DFT results

## Y4O [C2/c]
r2SCAN+rVV10 results
layer height h from lowest to highest nucleus: 2.36 Å
repeat distance per layer in the bulk: 5.26 Å
distance of closest approach between atoms of different layers: 3.76 Å

## Li2SeO4·H2O [P21]
r2SCAN meta-GGA results
modulus of rigidity: 17.2 GPa
elastic modulus (E): 41.0 GPa
Poisson's ratio ν: 0.19
ρ: 2.59 g/cc
hydrostatic bulk modulus: 22.0 GPa
universal anisotropic index: 0.42
observed: density 2.56 g/cm³ (298 K)

## Ag(111) coating on corundum-type Ga₂O₃(112̄0)
r2SCAN+rVV10 with HSE06 band edges results
n-type Schottky barrier: 0.65 eV

## Br1 Cd1 S2 Sb1 [#12], hole-type charge carriers
HSE06+SOC results
max. power factor/τ (T = 300 K): 14 ×10¹⁰ W/(m K² s)
max. power factor/τ (T = 600 K): 24 ×10¹⁰ W/(m K² s)
max. power factor/τ (T = 900 K): 36 ×10¹⁰ W/(m K² s)

## In1 Ir2 Si1 Sr2 [#99]
HSE06 hybrid DFT results
calculated electronic band gap: 0.00 eV

## Ca1 O7 P2 Pd1 [#74]
r2SCAN meta-GGA results
average vibrational frequency of the calcium atoms: 190 cm⁻¹
average vibrational frequency of the palladium atoms: 196 cm⁻¹
average vibrational frequency of the phosphorus atoms: 629 cm⁻¹
average vibrational frequency of the oxygen atoms: 528 cm⁻¹

## Cu1 Sb3 Sn2 [#9]
r2SCAN meta-GGA results
bulk modulus B0: 49 GPa

## NiGa2Al6 [P-62m]
r2SCAN meta-GGA results
wavelength at the reflectance minimum: 510 nm
reflectivity at the dip wavelength: 69 %

## Zn5S3TeSe [P1]
DFT (PBEsol) results
hole effective mass (harmonic mean over directions): 0.323 m₀
Hill shear modulus: 30.91 GPa
Hill Young's modulus EH: 80.63 GPa
maximum zone-centre vibrational frequency of the computational cell: 318.1 cm⁻¹
excess enthalpy over a mechanical mixture of C2 Zn₅S₃Se₂ and C2 Zn₅S₃Te₂: 3.609 meV atom⁻¹
Voigt-Reuss-Hill Poisson ratio ν_VRH: 0.304

## Co1 Mn1 P8 [#15]
DFT (PBEsol) results
bulk modulus B0: 150 GPa

## Pd2 Ta1 Zn1 [#123]
r2SCAN meta-GGA results
average Bader volume per Ta atom: 14.4 Å3
average Bader volume per Pd atom: 17.0 Å3
average Bader volume per Zn atom: 11.4 Å3

## Al2 Ca5 Sb6 [#55]
r2SCAN+rVV10 results
bulk/shear modulus ratio: 1.61
longitudinal wave speed cL: 4.33 km/s
transverse sound velocity: 2.52 km/s
average acoustic velocity: 2.80 km/s
Debye temperature (ΘD): 272 K
minimum phonon thermal conductivity: 0.55 W/(m K)
observed: longitudinal speed of sound 4.1 km/s (polycrystal, 300 K, ultrasonic), transverse speed of sound 2.4 km/s (polycrystal, 300 K, ultrasonic)

## PdSe2S4Cl2 [P-1]
r2SCAN+rVV10 results
m*_DOS (electrons): 5.8 m₀
conduction-band effective DOS at room temperature: 3.5e+20 per cm³
gap to the next-higher conduction band: 0.56 eV
mh: 3.5 m₀
m*_DOS,h: 3.8 m₀
valence band effective density of states Nv at room temperature: 1.9e+20 per cm³

## C2 Hf1 Ta1 [#12]
PET-MAD-S 1.6 (machine-learned potential) results
lowest ω_opt(Γ) (< 0 if imaginary): 87.15 cm⁻¹

## Ca1 Ga1 Sc1 [#129]
r2SCAN meta-GGA results
plasma energy ħω_p: 0.61 eV
root-mean-square Fermi velocity: 1.83 ×10⁵ m/s
figure of merit ρ0λ: 320 ×10⁻¹⁶ Ω m²
smallest principal plasma frequency: 0.53 eV
maximum Drude plasma frequency: 0.64 eV
ρλ product along the best axis: 280 ×10⁻¹⁶ Ω m²

## Al3 Hf1 Ni1 Ru2 Zr2 [#38]
r2SCAN meta-GGA results
formation energy from the elements: -0.69 eV/atom

## ThRh2B2C [I4/mmm]
r2SCAN meta-GGA results
stiffness matrix element C11: 330 GPa
stiffness matrix element C12: 184 GPa
stiffness matrix element C13: 174 GPa
stiffness matrix element C33: 343 GPa
stiffness matrix element C44: 44.2 GPa
stiffness matrix element C66: 150 GPa

## rock-salt ytterbium monoselenide
revPBE results
polycrystalline shear modulus G: 35.7 GPa
tensile modulus (isotropic): 84.5 GPa
ν_iso: 0.184
elastic stiffness c11: 114 GPa
elastic stiffness c12: 9.8 GPa
elastic stiffness c13: 9.8 GPa

## Mo1 Ru1 [#65], bands: pbesol
PBEsol+Gutzwiller results
mass enhancement in the Gutzwiller approximation: 1.06
Sommerfeld coefficient γ per formula unit in the Gutzwiller approximation: 2.6 mJ/(mol K²)
r.m.s. on-site magnetic moment per Cartesian component at the largest-moment site (Gutzwiller method): 1.732 Bohr magnetons

## Ge1 La2 Rh3 Si4 [#115]
r2SCAN meta-GGA results
unscreened free-carrier plasma energy ħω_p: 4.10 eV
minimum Drude plasma frequency over polarization directions: 1.83 eV
lowest plasmon energy: 15.79 eV
plasmonic quality factor −ε1/ε2 at 633 nm: 0.21
solar-weighted absorptance of an optically thick sample: 42 %
luminous transmittance of a 10 nm thick film: 32 %

## Co1 Na2 Se2 [#72]
r2SCAN and HSE06 results
total (electronic + ionic) dielectric constant: 9.5

## Ir4 La2 Mg1 Sn3 [#115]
r2SCAN meta-GGA results
remark: metallic, and in good metals electrons carry most of the heat
bulk/shear modulus ratio: 4.55
longitudinal wave speed cL: 3.88 km/s
transverse sound velocity: 1.60 km/s
average acoustic velocity: 1.81 km/s
Debye temperature (ΘD): 194 K
minimum phonon thermal conductivity: 0.51 W/(m K)

## Lu3Ge4 [Cmcm]
r2SCAN meta-GGA results
Re(ε) at 633 nm: 3.7
ε″(633 nm): 23

## Al1 Ba3 Ge1 Sn2 [#44]
HSE06 hybrid DFT results
calculated electronic band gap: 0.00 eV

## Al1 Ca2 Nb1 O6 [#14]
r2SCAN meta-GGA results
hole effective mass at 20° from the c* axis: 3.7 m₀
mh at 20° to [100]: 4.4 m₀
hole effective mass along the b axis: 4.8 m₀

## C28H28P6 [P-1]
r2SCAN+rVV10 results
atomic volume: 10.5 Å3/atom

## Be1 Hg1 S2 [#122], Ni_Hg center
HSE06 hybrid DFT results
charge-state transition level (−/0) referenced to the VBM: 1.91 eV
charge-state transition level (−/0) under the CBM: 0.58 eV

## holmium dihydride [#225]
r2SCAN meta-GGA results
interband contribution to ε2 at 0.5 eV: 0.00
interband contribution to ε2 at 0.75 eV: 0.00
interband contribution to ε2 at 1 eV: 0.00
interband contribution to ε2 at 1.25 eV: 0.00
interband contribution to ε2 at 1.5 eV: 0.00
interband contribution to ε2 at 2 eV: 0.02

## MgBeH4 [I41/amd]
HSE06 hybrid DFT results
calculated electronic band gap: 5.07 eV

## O7 S2 Sr2 [#8], at 300 K
r2SCAN meta-GGA results
lattice contribution to the b-axis thermal conductivity: 1.8 W/(m K)

## ZrN(100) on top of TaC(100)
r2SCAN+rVV10 results
work of interfacial separation: 3.65 J m-2
d_min (film–substrate): 2.24 Å
work function difference (ZrN minus TaC): -1.54 eV

## Mg14 Mn1 O16 Ti1 [#47]
r2SCAN+U results
formation energy from the elements: -2.92 eV/atom